compound & space group & case & method & remark & result & measured \\
\hline
monoclinic Si$_{2}$Bi$_{2}$Se & P2/m & - & r2SCAN+rVV10 & - & V/N 28.9 Å^3/atom & - \\
ThCr2Si2-type BaZn$_{2}$As$_{2}$ & - & - & rSCAN & - & V/N 23.0 Å^3/atom & BaZn2As2 (Pnma): volume 23.19 Å³/atom (diffraction) \\
BeB2C2 & Pmmn & (010) surface, ending in Be over B4C4, from the bulk band edges & HSE06 hybrid DFT & - & E$_{vac}$ − E$_{VBM}$ 4.25 eV & - \\
BaCaZn2Sn2 & Imm2 & at 4 GPa & r2SCAN meta-GGA & - & density of states N(E) averaged over approximately E$_{F}$ ± 0.4 eV 0.237 states/eV per atom & - \\
monoclinic P$_{2}$N$_{6}$H$_{10}$S & P2$_{1}$/c & sulfur on the nitrogen site, position 4e, fractional coordinates 0.17, 0.62, 0.68, with the crystal's decomposition phases as atomic reservoirs & r2SCAN+rVV10 with HSE06 band edges & - & midgap formation energy 2.16 eV & - \\
rhombohedral DyOF (dysprosium oxyfluoride) & R-3m & calculated at 300 K & r2SCAN meta-GGA & - & κ$_{L}$,a 7.8 W/m-K; lattice thermal conductivity along [010] 7.8 W/m-K; phonon thermal conductivity parallel to c 5.2 W/m-K & - \\
monoclinic Y$_{4}$FeAl & C2/m & - & r2SCAN meta-GGA & - & largest magnetic moment from the spin density integrated over an atomic sphere 2.26 Bohr magnetons & - \\
tetragonal MgIn$_{2}$CrF$_{6}$ & I4/mmm & - & r2SCAN+U & - & F 2p electron count per atom (filled states) 5.7; occupied F 2p band center relative to the valence band maximum -5.98 eV & - \\
rhombohedral Al$_{3}$O$_{3}$N & R-3m & vacant oxygen site & r2SCAN with HSE06 band edges & - & zero-phonon line for electron capture in charge state +1 3.27 eV; average phonon energy ⟨ħω⟩ for electron trapping at a defect of charge +1 71 meV; emission peak energy for radiative electron capture in charge state +1 2.03 eV & - \\
trigonal Ti$_{6}$O & P-31m & +1% biaxial strain parallel to (11-20) & PBEsol+DMFT & - & largest long-lived d-shell local moment in the paramagnetic state 0.135 Bohr magnetons; maximum equal-time d-shell moment 1.652 Bohr magnetons; quasiparticle mass enhancement 1.255 & - \\
monoclinic ordered CaSiSb$_{1.5}$P$_{0.5}$ & C2 & (11-2) surface plane & r2SCAN meta-GGA & may be polar & surface energy σ 0.57 J m-2 & - \\
rhombohedral CuPN$_{2}$ & R-3m & - & DD-r2SCANH with spin-orbit coupling & - & calculated E$_{gap}$ 1.48 eV & - \\
inverse spinel copper(II) gallate & P4$_{1}$22 & - & r2SCAN meta-GGA & - & V/N 10.2 Å^3/atom & - \\
monoclinic HfO2 & P21/c & S on O's site next to interstitial Cu & r2SCAN meta-GGA & S_O–Cu_i(+7) may not be converged; S_O–Cu_i(+6) may not be converged; the host may rearrange around S_O–Cu_i(+7); a level of S_O–Cu_i may be missing & transition level (7+/6+) above E$_{v}$ -0.09 eV & - \\
tetragonal La$_{2}$TaRh$_{3}$As$_{4}$ & P-4m2 & - & r2SCAN meta-GGA & - & N(E$_{F}$) including spin-orbit coupling 0.41 per eV per atom & - \\
rhombohedral CaMg$_{2}$Cu$_{2}$Sn$_{2}$ & R-3m & - & r2SCAN meta-GGA & - & electric field gradient V$_{zz}$ at Ca -0.06 ×10²¹ V/m²; η$_{Q}$(Ca) 0.00; modulus of the calcium nuclear quadrupole coupling e²Qq/h 0.058 MHz; highest-frequency Ca NQR line 0.012 MHz; electric field gradient V$_{zz}$ at Mg 0.50 ×10²¹ V/m²; η$_{Q}$(Mg) 0.00 & - \\
rhombohedral Ce$_{4}$ZrO$_{10}$ & R-3m & - & r2SCAN+rVV10 & - & total magnetic moment per atom 0.00 μB/atom & - \\
c-boron arsenide & - & substitutional beryllium impurity at the boron site, growth conditions giving the lowest defect formation energy & r2SCAN with HSE06 band edges & - & midgap formation energy 0.42 eV & - \\
TiMoFe4 & F-43m & - & r2SCAN meta-GGA & - & 11 component of the elastic stiffness tensor in Voigt notation 276 GPa; 12 component of the elastic stiffness tensor in Voigt notation 107 GPa; 44 component of the elastic stiffness tensor in Voigt notation 106 GPa & - \\
Sr$_{4}$As$_{2}$O(001)/Si(100) interface & - & - & r2SCAN+rVV10 & - & interface separation energy 1.21 J m-2; shortest interatomic distance across the interface 2.37 Å; interface dipole Δ -1.93 eV & - \\
orthorhombic CsAgZrS$_{3}$ & Cmcm & - & r2SCAN+rVV10 & - & total magnetic moment per atom 0.00 μB/atom & - \\
rhombohedral Sc$_{3}$Ni$_{4}$Zn & R-3m & - & r2SCAN meta-GGA & - & 11 component of the elastic stiffness tensor in Voigt notation 186 GPa; 12 component of the elastic stiffness tensor in Voigt notation 99.2 GPa; 13 component of the elastic stiffness tensor in Voigt notation 86.9 GPa; 33 component of the elastic stiffness tensor in Voigt notation 195 GPa; 44 component of the elastic stiffness tensor in Voigt notation 27.9 GPa; 14 component of the elastic stiffness tensor in Voigt notation -6.2 GPa & - \\
Ga2AlNAs2 & P3m1 & - & DFT (PBEsol) & - & enthalpy of formation -0.14 eV per atom & - \\
tetragonal La$_{2}$ZrPt$_{3}$Ge$_{4}$ & P-4m2 & - & r2SCAN meta-GGA & - & bulk modulus B$_{0}$ 124 GPa & - \\
triclinic Zn$_{3}$CrO$_{6}$ & P-1 & - & HSE06 hybrid DFT & - & calculated E$_{gap}$ 2.37 eV & - \\
MnGe53 & F-43m & - & r2SCAN meta-GGA & - & enthalpy of formation 0.02 eV per atom & - \\
monoclinic CsTlMgBr$_{4}$ & P2$_{1}$/m & - & r2SCAN+rVV10 shifted to the HSE06 gap & - & direct optical absorption onset E$_{onset}$ at 1 μm⁻¹ 4.56 eV; calculated offset of the absorption onset above the band gap 0.10 eV; direct optical absorption onset E$_{onset}$ at 10 μm⁻¹ 5.27 eV; direct absorption coefficient at 589 nm 0.00 per μm; ideal PCE at 0.5 μm absorber thickness (direct transitions only) 0.0 % & - \\
hexagonal NbW$_{4}$RuC$_{6}$ & P-6m2 & - & PET-OMat-S (machine-learned potential) & - & Hill shear modulus 205.0 GPa; aggregate Young's modulus Y (VRH) 512.6 GPa; elastic stiffness constant C$_{11}$ 600.6 GPa; elastic stiffness constant C$_{12}$ 198.0 GPa; elastic stiffness constant C$_{13}$ 167.2 GPa; elastic stiffness constant C$_{33}$ 834.4 GPa & - \\
cubic ordered Al$_{0.75}$Ga$_{0.25}$N & P-43m & - & RPA@r2SCAN & - & enthalpy of formation -1.35 eV per atom & - \\
orthorhombic V$_{3}$C & Cmcm & substitutional sulfur impurity at the carbon site, 1 out of 6 & r2SCAN meta-GGA & - & density of states N(E) averaged over approximately E$_{F}$ ± 0.4 eV 0.505 states/eV per atom & - \\
trigonal ordered In$_{1.5}$Ga$_{0.5}$BP$_{3}$ & P3m1 & - & r2SCAN-L & - & enthalpy of formation -0.05 eV per atom & - \\
cubic Sc$_{2}$OsPt & Fm-3m & - & r2SCAN meta-GGA & - & Sc 3d electron count per atom (filled states) 1.9; occupied Sc 3d band center relative to the Fermi level -2.71 eV; Os 5d electron count per atom (filled states) 7.3; occupied Os 5d band center relative to the Fermi level -2.14 eV; Pt 5d electron count per atom (filled states) 8.9; occupied Pt 5d band center relative to the Fermi level -4.08 eV & - \\